DFT results

Measurements on the interface of ZnS with GaP find a valence band offset of 0.83 eV (GaP's edge is the higher).
Q: What does r2SCAN+rVV10 with dielectric-dependent hybrid r2SCAN band edges give for F-43m GaP(110) on F-43m ZnS(110)?
A: The Ev(GaP) - Ev(ZnS) is 1.35 eV.

Task: estimate the HSE06 + SOC result for holes in Ge2Sb2Se5 [P-3m1].
Answer: (S²σ/τ)_max at T = 300 K 6.7 ×10¹⁰ W/(m K² s), (S²σ/τ)_max at T = 600 K 6.3 ×10¹⁰ W/(m K² s) and (S²σ/τ)_max at T = 900 K 4.6 ×10¹⁰ W/(m K² s)

Task: estimate the DFT-r2SCAN result for HfZrAu [P4/mmm, #123].
Answer: volume-normalized absorption cross section of a small nanosphere in water (400–700 nm) 12 μm²/μm³ and volume-normalized absorption cross section of a small nanosphere in water (700–1350 nm) 4.8 μm²/μm³

Q: What does DFT-r2SCAN give for MnCuAl2 [I4/mmm, #139]?
A: The mass per unit volume is 5.33 g cm⁻³, the energy above the convex hull of competing phases is 66 meV/atom, the E_coh is 3.79 eV per atom and the total density of states (TDOS) at EF is 0.44 per eV per atom.

Task: estimate the BLYP result for Ca2Pd2Zn [Immm, #71] (sheared by +3.6% between the [010] and [100] axes).
Answer: N(E) within ~0.2 eV of EF 0.413 states/eV per atom, energy relative to the unstrained structure 2.317 meV/atom and τ_shear 1.121 GPa

Task: estimate the DFT-r2SCAN result for Y3RuAl3Ge2 [P-62m, #189].
Answer: K0 97 GPa

Q: What does r2SCAN+rVV10 give for PdTiTe2 [P21/c, #14]?
A: The intraband plasma frequency is 0.43 eV, the rms electron group velocity at EF is 1.49 ×10⁵ m/s, the electrical resistivity times electron MFP is 446 ×10⁻¹⁶ Ω m², the minimum plasma frequency is 0.31 eV, the largest intraband plasma frequency is 0.55 eV and the resistivity × MFP along the best axis is 276 ×10⁻¹⁶ Ω m².

Measurements on C4H6CoO6 (P21/c) find a volume of 10.01 Å³/atom (298 K, diffraction).
Task: estimate the r2SCAN+U+rVV10 result for C4H6CoO6 [P21/c, #14].
Answer: atomic volume 9 Å3/atom

Task: estimate the DFT-r2SCAN result for the (10-10) surface of BaRu3Ge2 [P6/mmm, #191].
Answer: surface energy γ 1.6 J/m2

Q: What does r2SCAN+U give for InCrVF6 [P312]?
A: The energy above hull (E_hull) is 43 meV/atom and the mass per unit volume is 3.74 g cm⁻³.

Task: estimate the GFN1-xTB (tight binding) result for InB5P6 [R3].
Answer: atomic volume 14 Å3/atom

Q: What does r2SCAN with HSE06 band edges give for Cl replacing O (Cl_O) in Sn(SO3)2 [P21/c, #14] (reduced coordinates (0.09, 0.08, 0.75), position 4e)?
A: The ε(+/0) − Ev is 2.12 eV, the donor ionization energy (+/0) is 2.26 eV, the acceptor ionization energy (0/−) is 3.56 eV and the Ec − ε(0/−) is 0.82 eV.

Q: What does r2SCAN+U give for RaLa2Fe2O7 [I4/mmm, #139]?
A: The energy above hull (E_hull) is 0.0 meV/atom, the mass per unit volume is 7.35 g cm⁻³ and the ΔEf with SOC is -2.839 eV per atom.

Task: estimate the r2SCAN+rVV10 shifted to the HSE06 gap result for CsHgNbCl6 [P312, #149].
Answer: energy at which direct absorption first reaches 10 per micrometre 1.64 eV and photovoltaic efficiency limit of a 0.5 μm film from direct optical transitions 17.7 %

Task: estimate the DFT-r2SCAN result for SrCa4Pt2 [P21/m].
Answer: Sr 4d PDOS at EF (states/eV/Sr atom) 0.43, Ca 3d PDOS at EF (states/eV/Ca atom) 0.30 and Pt 5d PDOS at EF (states/eV/Pt atom) 0.077

Task: estimate the DFT-r2SCAN result for Gd2Re3B6 [C2/c, #15].
Answer: atomic volume 12 Å3/atom